Simulation summary

[HSE06+D3] Au2CaGeS2Se2 (C2, no. 5), +2.4% (100) biaxial strain: calculated direct band gap = 2.017 eV, hole conductivity effective mass (directional harmonic mean) = 0.579 m_0, strain energy per atom = 4.354 meV/atom, average in-plane stress (σxx + σyy)/2 (tensile > 0) = 1.197 GPa
[HSE12s+SOC] RbSbO2 (C2/c), (001) surface, 4.7 Å film: calculated direct band gap = 3.743 eV
[GLLB-SC] Br6GaK (P1, no. 1): calculated direct band gap = 3.922 eV
[DFT (LDA)] epsilon-InSe, +1% [11-20] uniaxial strain (remark: doubtful: the gap is so narrow that the bands may be crossed or inverted): calculated direct band gap = 0.115 eV; vs lab value: unstrained InSe (P-6m2): band gap 1.31 eV (4 K, near-band-edge photoluminescence peak)
[PBE0] BaCl4Sr (P4/mmm, no. 123): calculated direct band gap = 7.167 eV
[DFT-HSE06] BaO2Zn (P3121, no. 152): calculated direct band gap = 3.978 eV
[DFT-HSE06] Be3CdZn2Se6 (P3m1): calculated direct band gap = 2.354 eV
[HSE03] Ba2Pd2TeSeO12 (C2): calculated direct band gap = 3.088 eV, hole conductivity effective mass (directional harmonic mean) = 2.604 m_0
[HSEsol] Ge2Mg2NSb3 (C2, no. 5): calculated direct band gap = 0.753 eV
[rVV10] Br8TiZr (P2, no. 3), fixed HfZrBr8 cell: calculated direct band gap = 1.764 eV
[DFT-HSE06] AsBaO8PZr (Cm, no. 8), -2.4% biaxial strain parallel to (001), zero out-of-plane strain: calculated direct band gap = 6.082 eV
[DSH+SOC] AlAs3In6P4 (R3m, no. 160): calculated direct band gap = 1.100 eV
[GW (G₀W₀@r2SCAN)] C8H26Al2N4 (P-1, no. 2), pressurized to 4.5 GPa: calculated direct band gap = 6.290 eV
[SCAN0] Cd2STe (Pmc21, no. 26): calculated direct band gap = 2.462 eV
[DFT (LDA)] AlAs3Ga2 (I-4m2, no. 119), +2.4% (001) biaxial strain: calculated direct band gap = 0.526 eV
[B1WC] Na3TaF8 (C2/c), +1% biaxial strain in the (100) plane: calculated direct band gap = 6.826 eV